Simulation summary

tetragonal Hf2Zr3Zn in P4/mmm; r²SCAN; DOS at EF 1.23 per eV per atom
α-FeSi2; GGA-PBEsol; average volume per atom 12 A^3/atom; vs experimental value: volume = 12.47 Å³/atom (diffraction)
monoclinic NbWMo3 in C2/m; r²SCAN; absorption cross section per unit volume of a small sphere in water from 400 to 700 nm 10 μm²/μm³; absorption cross section per unit volume of a small sphere in water from 700 to 1350 nm 4.0 μm²/μm³
Re3HSe4 in Cmcm; r2SCAN+rVV10; modulus of elasticity in shear 30 GPa; E-modulus 76 GPa
cubic Laves phase LuAl2; rVV10; ΔHf -0.5 eV per atom
Cd2PbS2Te in I-4m2; LDA; calculated Eg^dir 0.860 eV
orthorhombic KAuO2 in Pmmm; r²SCAN; highest phonon frequency ω_max 676 cm-1; highest Γ-point LO phonon wavenumber 676 cm-1; average phonon frequency ⟨ω⟩ 287 cm-1; θD (from mean phonon frequency) 551 K; largest phonon band gap 155 cm-1; phonon zero-point energy EZP 53.4 meV atom⁻¹
tetragonal Ta4Fe2NiPtSn4 in I-4; HSE; calculated Eg^dir 1.554 eV; Hill shear modulus 88.92 GPa; modulus of elasticity (Hill average) 229.7 GPa; single-crystal elastic constant C11 313.8 GPa; single-crystal elastic constant C12 118.2 GPa; single-crystal elastic constant C13 116.7 GPa
hexagonal K2ZnSn in P6_3/mmc; r2SCAN+rVV10; ΔHf -0.2 eV per atom
CsCl-type HfOs; the RPA on formation and cohesion (on r2SCAN's orbitals); ΔEf^RPA -0.72 eV per atom; cohesive energy in the random-phase approximation 8.23 eV per atom; vs experimental value: formation enthalpy = -93.4 kJ/mol
monoclinic AgZnCl3 in C2/c; r2SCAN with spin–orbit coupling; valence-band spin splitting Δv 0.00 meV; valence-band linear Rashba/Dresselhaus spin-splitting coefficient 0.00 eV Å; SOC-induced conduction-band spin splitting 0.00 meV; linear spin-splitting coefficient of the conduction band 0.00 eV Å
Sb3O4F in P21/c; r²SCAN; main component Vzz of the EFG tensor at F 8.48 ×10²¹ V/m²; asymmetry parameter of the electric field gradient at F 0.27
tetragonal LaFeRhSi2 in P4/nmm, without spin polarization; r²SCAN; average volume per atom 17 A^3/atom
Rb2GaPu3O12 in C2/m; r2SCAN+U; energy above the hull (EAH) 117 meV atom⁻¹; density ρ 6.34 g/cc
tetragonal YGaV2O8 in I-4; AM05; directionally averaged hole effective mass (harmonic mean) 1.771 m_e
monoclinic Ba4Se2BrCl in P2/m; r2SCAN+rVV10; unscreened plasma energy of the conduction electrons 3.79 eV; lowest of the three principal unscreened plasma energies 3.68 eV; lowest plasmon excitation energy 1.96 eV; above-plasmon transparency window width 1.90 eV; solar absorptance at zero transmittance 50 %; luminous transmittance of a 10 nm thick film 95 %
Mg2Ni3Si Laves phase; r²SCAN; plasma energy 3.75 eV; r.m.s. Fermi speed 4.37 ×10⁵ m/s; resistivity–mean free path product (ρλ) 16.7 ×10⁻¹⁶ Ω m²; lowest free-carrier plasma energy 2.81 eV; maximum Drude plasma frequency 5.15 eV; figure of merit ρλ along the optimal transport axis 9.50 ×10⁻¹⁶ Ω m²
La3Te2S in P-3m1, at 4 GPa; r2SCAN+SOC; average volume per atom 29 A^3/atom
tetragonal Pb2ZrTiO6 in I4mm; r²SCAN (remark: signs depend on the cell's orientation); second-order NLO tensor element d31 -11.7 pm/V; second-order NLO tensor element d33 -1.84 pm/V
tetragonal NiMnTeO6 in P4_2nm; r2SCAN+U; B/G 1.95; longitudinal sound velocity vL 7.59 km s⁻¹; vt 4.19 km s⁻¹; mean sound speed 4.67 km s⁻¹; Debye characteristic temperature 640 K; κph,min 1.9 W/m·K
hexagonal MnTi3O8 in P6_3mc; r2SCAN+U; average on-site plus induced spin moment μs per Mn 3 Bohr magnetons
tetragonal CrMn2Si in P4/mmm, neutral antisite chromium on the manganese sublattice, 32 atoms per supercell; PBEsol+DMFT; largest lasting magnetic moment of any d shell in the paramagnetic regime 0.256 Bohr magnetons; instantaneous d-shell moment (maximum over sites) 1.909 Bohr magnetons
Ta5Mo3 in Pmm2; EAM (force field); compression modulus 216 GPa
monoclinic Sr4Ga2SiGeN2 in Pm; r²SCAN; average nearest-neighbor distance around Ge (CN = 2) 2.448 angstrom; average nearest-neighbor distance around Si (CN = 2) 2.419 angstrom
Zr8Co3Au in C222; r²SCAN; average volume per atom 19 A^3/atom
trigonal Mg6RhIr2 in P-3m1; r²SCAN; ΔHf -0.4 eV per atom
weberite-type Ag2NiCrF7 in Imma; r2SCAN+U; modulus of elasticity in shear 30.2 GPa; E-modulus 81.2 GPa; ν 0.35; density ρ 5.32 g/cc; bulk modulus (K) 86.9 GPa; universal anisotropy index A^U 0.31
Li2NpSe3 in Cmmm, 237Np Mössbauer spectrum; r²SCAN; δ(Np) relative to NpAl2 0.00 mm/s
orthorhombic Pt2Cu5Zn in Pbam, gallium dopant on a copper site (site 3 of 3), sublattice concentration 1/20; GGA-PBEsol; substitutional energy -0.9 eV
tetragonal SrCd4Ge3 in P4/mmm; HSE; compression modulus 51 GPa
tetragonal La2Ni3AgGe4 in P-4m2; r²SCAN; absorption cross section per unit volume of a small sphere in water from 400 to 700 nm 19 μm²/μm³; absorption cross section per unit volume of a small sphere in water from 700 to 1350 nm 7.6 μm²/μm³
TeSeF in P-1; r2SCAN+rVV10; intensity reflection coefficient at 450 nm 39 %; intensity reflection coefficient at 550 nm 40 %; intensity reflection coefficient at 633 nm 40 %; intensity reflection coefficient at 650 nm 41 %